Computed values

r2SCAN gives the Mn-Ni-Pt compound Mn₂Ni₃Pt₂ in C2/m, monoclinic an energy above hull of 103 meV/atom, a cohesive energy of 4.87 eV/atom, a states at Fermi level of 0.73 per eV per atom, an unenhanced Sommerfeld coefficient of 12.11 mJ/(mol K²), a density of 12.44 g/cm³ and a formation energy with spin-orbit coupling of -0.325 eV/atom.

r²SCAN+U, quasi-harmonic to first order, at constant pressure, with the electrons' part, if any gives MgRh2TiO6 in R3 a heat capacity at constant pressure at 300 K by r2SCAN+U of 184 J/(mol K).

r²SCAN+U+rVV10 gives RbPbMn2I8 in P-3 an energy above hull of 106 meV/atom, a states at Fermi level of 0.47 per eV per atom, an unenhanced Sommerfeld coefficient of 13.2 mJ/(mol K²), a density of 4.71 g/cm³ and a formation energy with spin-orbit coupling of -0.777 eV/atom.

PBEsol+DMFT at 600 K with a fixed double counting gives ScFeP in Pnma a magnetic ions' share of the states at the poorer edge of the gap by DMFT, taken as 0 if there is no gap or a wide band sets it of 0.00 % and an electronic heat capacity coefficient by DMFT of 33.0 mJ/(mol K²).

r²SCAN+rVV10 predicts that the francium chloride FrCl₈ in C2/m, monoclinic has an energy above hull of 74 meV/atom, a states at Fermi level of 0.11 per eV per atom, an unenhanced Sommerfeld coefficient of 2.34 mJ/(mol K²), a density of 3.20 g/cm³ and a formation energy with spin-orbit coupling of -0.628 eV/atom.

r²SCAN+rVV10 gives amorphous B50Mg40Si10 oxide (remark: a learned potential made the glass) a vibrational entropy at 300 K of 1.68 k_B per atom and a zero-point energy of 107 meV/atom.

r2SCAN gives the europium tantalum oxide Eu₆TaO₁₂ in R3̄, rhombohedral an energy above hull of 0.0 meV/atom, a cohesive energy of 6.04 eV/atom, a states at Fermi level of 0.48 per eV per atom, an unenhanced Sommerfeld coefficient of 21.7 mJ/(mol K²), a density of 7.91 g/cm³ and a formation energy with spin-orbit coupling of -3.161 eV/atom.

r2SCAN gives FeB-type zirconium monogermanide (ZrGe) an isochoric heat capacity (50 K) of 10.8 J/(mol K), an isochoric heat capacity (100 K) of 29.8 J/(mol K), an isochoric heat capacity (200 K) of 43.2 J/(mol K), an isochoric heat capacity (298 K) of 46.8 J/(mol K), an isochoric heat capacity (600 K) of 49.0 J/(mol K) and an isochoric heat capacity (1000 K) of 49.6 J/(mol K).

r²SCAN+rVV10 gives monoclinic germanium phosphide (GeP) an isochoric heat capacity (50 K) of 9.6 J/(mol K), an isochoric heat capacity (100 K) of 22.4 J/(mol K), an isochoric heat capacity (200 K) of 38.0 J/(mol K), an isochoric heat capacity (298 K) of 43.8 J/(mol K), an isochoric heat capacity (600 K) of 48.2 J/(mol K) and an isochoric heat capacity (1000 K) of 49.2 J/(mol K). Experiment gives it a heat capacity of 44.36 J/(mol K) (298.15 K, low-temperature calorimetry).

r2SCAN gives the Mg-Zn-Al compound MgZnAl₂ in Pnma, orthorhombic an energy above hull of 67 meV/atom, a cohesive energy of 2.59 eV/atom, a states at Fermi level of 0.31 per eV per atom, an unenhanced Sommerfeld coefficient of 2.92 mJ/(mol K²) and a density of 3.40 g/cm³.

r2SCAN gives the calcium ruthenium germanide CaRu₂Ge₂ in I4/mmm, tetragonal a vibrational entropy (50 K) of 11.5 J/(mol K), a vibrational entropy (100 K) of 46.0 J/(mol K), a vibrational entropy (200 K) of 109.5 J/(mol K), a vibrational entropy (298 K) of 154.0 J/(mol K), a vibrational entropy (600 K) of 238.0 J/(mol K) and a vibrational entropy (1000 K) of 301.0 J/(mol K).

PBEsol predicts that NbVMn2 in Fm-3m has a lowest optical phonon at the zone centre (negative if imaginary) of 242.6 cm⁻¹, a mean linear thermal expansion coefficient at 300 K of 6.366 10⁻⁶/K, a mean Grüneisen parameter at 300 K of 1.593, a heat capacity at constant pressure at 300 K of 91.64 J/(mol K) and an entropy at 298.15 K of 98.60 J/(mol K).